W$_9$C (P4/mnc) / r2SCAN / heat of formation: 0.23 eV atom⁻¹
MoRu$_5$ (Cmmm) / revTPSS / average volume per atom: 13.7 Å3/atom
strontium hydride bromide (P4/nmm) / r2SCAN / highest LO frequency of the IR-active modes: 1032 cm^-1
Ca$_2$Ag$_6$P$_5$ (I4/mmm) / r2SCAN / calculated bandgap energy: 0.00 eV
NiPd$_2$Au (R$\bar{3}$m) / r2SCAN / average Bader charge of Ni: 0.37 e / average Bader charge of Pd: -0.14 e / average Bader charge of Au: -0.08 e
β-tellurium trioxide, under 2 GPa / LDA / calculated bandgap energy: 1.51 eV [observed: TeO3 (R-3c) at ambient pressure: optical gap = 3.1 eV (at an unstated temperature, by diffuse reflectance)]
CuMnPO$_5$ (P$\bar{1}$) / MACE-MPA-0 (machine-learned potential) / G$_{VRH}$: 32.08 GPa / aggregate Young's modulus Y (VRH): 85.29 GPa / Hill-averaged Poisson ratio: 0.329 / aggregate compressional wave velocity V$_P$: 5.594 km/s / S-wave velocity of the polycrystalline material: 2.823 km/s / Θ$_D$ (elastic): 413.5 K
HfPdSn(110) covered by SrNb$_2$O$_6$(010) / r2SCAN+rVV10 with HSE06 band edges / hole barrier from SrNb$_2$O$_6$ into HfPdSn: -3.96 eV / electron barrier from HfPdSn into SrNb$_2$O$_6$: -0.03 eV
TaNbBeB (Amm2) / r2SCAN / mean Bader basin volume V$_{Bader}$ of Ta: 14.7 Å³ / mean Bader basin volume V$_{Bader}$ of Nb: 14.6 Å³ / mean Bader basin volume V$_{Bader}$ of Be: 5.0 Å³ / mean Bader basin volume V$_{Bader}$ of B: 14.1 Å³
Mo$_2$IrPd (Pmm2) / r2SCAN / electric field gradient (EFG) V$_{zz}$ at palladium nuclei: 3.57 ×10²¹ V/m² / absolute value of eQV_zz/h at the palladium nucleus: 57.0 MHz / highest nuclear quadrupole resonance frequency of palladium: 17.1 MHz
Sc$_3$HfGa$_4$ (Pmma) / r2SCAN / magnetic moment per atom: 0.00 μB per atom
Ag$_2$InGaO$_4$ (P$\bar{3}$m1), In$_{\mathrm{Ag}}$ / r2SCAN with HSE06 band edges (remark: further charges may be stable) / PL band width W(300 K) for hole capture by the +1 state: 0.38 eV
amorphous Ge29As16S55 / r2SCAN+rVV10 (remark: a learned potential made the glass) / density ρ: 3.219 g/cc / tensile modulus: 22.554 GPa / average coordination number: 2.700 / average bond length d$_{avg}$: 2.291 Å / formation energy: -0.188 eV atom⁻¹
ErCoSn (Pnma) / r2SCAN / average Bader charge of Er: 1.50 e / average Bader charge of Co: -0.60 e / average Bader charge of Sn: -0.90 e
MgPtAu2O4 (P2/m), electrons / HSE06 with spin–orbit coupling / (S²σ/τ)_max at T = 300 K subject to abs(S) ≥ 100 μV/K: 9.7 ×10¹⁰ W/(m K² s)
BiCu$_2$O$_4$ (I4$_1$/a) / r2SCAN+U / G: 49 GPa / tensile modulus: 133 GPa
Pd$_3$Cu$_2$Zn$_4$ (C2/m) / r2SCAN / average interband ε₂ between 800 and 2500 nm: 22
TiIr$_4$Zn$_2$Sn (P4/mmm) / r2SCAN / total DOS at the Fermi energy calculated with SOC: 0.26 per eV per atom
Pt$_4$CuAl$_3$ (Pmmm) / r2SCAN / heat of formation: -0.90 eV atom⁻¹
GaAl$_2$B$_2$N$_5$ (R3m) / LDA (remark: doubtful: it includes the strain energy of another functional's geometry) / heat of formation: -1.19 eV atom⁻¹
Zr$_3$Si (P4$_2$/n), at 300 kelvin / r2SCAN (remark: metallic, and in good metals electrons carry most of the heat; the lattice part leaves out scattering by electrons, so may be too high) / lattice thermal conductivity κ$_L$: 5.6 W/m-K / isotope-pure lattice thermal conductivity (LTC): 5.8 W/m-K / lattice thermal conductivity at a grain size of 100 nm: 3.4 W/m-K / lattice thermal diffusivity (D$_{lat}$): 3.0 mm²/s / isochoric heat capacity Cv: 1.86 MJ/(m³ K) / anharmonic linewidth/frequency (heat-capacity-weighted, %): 0.66
Pd$_3$Ga$_2$Sn$_4$ (P$\bar{3}$m1) / r2SCAN / density ρ: 8.22 g/cc / energy relative to competing phases: 52 meV per atom / energy of cohesion: 3.80 eV atom⁻¹ / total density of states (TDOS) at E$_F$: 0.37 per eV per atom
Ca$_5$Sn$_2$As$_6$ (Pbam) / r2SCAN+rVV10 / shortest Sn–As bond length: 2.58 Å / shortest Ca–As bond length: 2.99 Å
Y$_2$Pt$_4$CuSb$_3$ (P$\bar{4}$m2) / r2SCAN / average interband ε₂ between 800 and 2500 nm: 32
LaZrSn (I4/mmm) / r2SCAN / volume-normalized absorption cross section of a small nanosphere in water (400–700 nm): 16 μm²/μm³ / volume-normalized absorption cross section of a small nanosphere in water (700–1350 nm): 5.5 μm²/μm³
GdCo$_3$GaB (P6/mmm) / r2SCAN / density ρ: 8.96 g/cc / energy relative to competing phases: 10 meV per atom / energy of cohesion: 4.92 eV atom⁻¹ / total density of states (TDOS) at E$_F$: 0.45 per eV per atom
YPd$_2$In (P6$_3$/mmc) / r2SCAN / volume-normalized absorption cross section of a small nanosphere in water (400–700 nm): 27 μm²/μm³ / volume-normalized absorption cross section of a small nanosphere in water (700–1350 nm): 5.3 μm²/μm³
ScBi$_2$FeO$_6$ (R$\bar{3}$), at the lattice parameters of TiBi$_2$FeO$_6$ / vdW-DF-C09 / magnetic moment per atom: 0.48 μB per atom
ScHf$_3$Pd$_4$ (Pm) / r2SCAN / shortest Hf–Pd bond length: 2.71 Å / shortest Sc–Pd bond length: 2.73 Å
In$_2$Te$_2$Se (Cc), V$_{\mathrm{Se}}$, Δμ at the growth limit of lowest defect ΔH$_f$ / r2SCAN+rVV10 with HSE06 band edges / E$_f$(q = +2, E$_F$ = E$_{VBM}$): 0.68 eV / E$_f$(q = 0, E$_F$ = E$_{VBM}$): 0.61 eV / E$_f$(q = -1, E$_F$ = E$_{VBM}$): 2.10 eV / E$_f$(q = -2, E$_F$ = E$_{VBM}$): 3.64 eV
Y$_2$AgGa (P4/mmm) / MACE-MPA-0 (machine-learned potential) / G$_{VRH}$: 30.35 GPa / aggregate Young's modulus Y (VRH): 79.08 GPa / second-order elastic constant C$_{11}$: 100.8 GPa / second-order elastic constant C$_{12}$: 49.42 GPa / second-order elastic constant C$_{13}$: 53.94 GPa / second-order elastic constant C$_{33}$: 86.25 GPa
niobium trisulfide-I, Bi$_{\mathrm{Nb}}$ (site 1 of 2), 1-in-8 replacement / LDA (remark: doubtful: it includes the strain energy of another functional's geometry) / energy of substitution: 3.62 eV